Crystal, Symmetry, Case, Theory, Remark, Mean atomic volume [A^3/atom], expt.
VPd5As, P4/mmm, -, r²SCAN, -, 16, -
CoNi5Ga6, Immm, -, r²SCAN, -, 12, -
NaAlHfSe4, C2/m, -, r²SCAN, -, 26, -
Ba3SrRh2O9, P-3m1, -, GGA-PBEsol, -, 15, -
PbSiF6, R-3m, -, r²SCAN, -, 12, -
Y2Co3NiP4, P-4m2, -, r²SCAN, -, 14, -
MoF3, Pm-3m, -, DFT-LDA, doubtful, 15, volume = 14.81 Å³/atom (diffraction)
Zr4N2O5, I4cm, -1% biaxial strain in the (110) plane, r²SCAN+rVV10, -, 12, -
Tl2USbTe4, P2/m, -, r²SCAN+rVV10, -, 35, -
MgNbIrCu, F-43m, -, r²SCAN, -, 15, -
ordered TiSe0.75S0.25, P-6m2, -, r²SCAN, -, 17, -
CO2, Pbcn, -, PET-MAD-S 1.6+D3(BJ) (machine-learned potential), -, 14, "CO2 (Pa-3): volume = 14.82 Å³/atom (150 K, diffraction)"
Pd3PtCu2, Cmmm, -, r²SCAN, -, 14, -
Ti2VFe5B2, P4/mbm, -, r²SCAN, -, 10, -
TbBi3S6, P21/m, -, r²SCAN+rVV10, -, 25, -
Er2Mn2Si2C, C2/m, -, r²SCAN, -, 16, -
Y2SbH3, C2/m, -, r²SCAN, -, 16, -
Sc2CrNi9, P4/mmm, +0.5% uniaxial strain along [001], BEEF-vdW, -, 12, -
ScSb, P63/mmc, -, r²SCAN, -, 26, ScSb (Fm-3m): volume = 24.87 Å³/atom (diffraction)
InPS4, I-4, -, PBE0, -, 25, volume = 23.87 Å³/atom (diffraction)
FeF3, P6322, -, r²SCAN+U, -, 12, FeF3 (R-3c): volume = 12.98 Å³/atom (diffraction)
C14H15BrN2O4, P21, -, r²SCAN+rVV10, -, 10, -
KBiP2S6, P21, -, r²SCAN+rVV10, -, 24, "volume = 24.25 Å³/atom (293 K, diffraction)"
GaSnO2, R-3m, -, r²SCAN, -, 13, -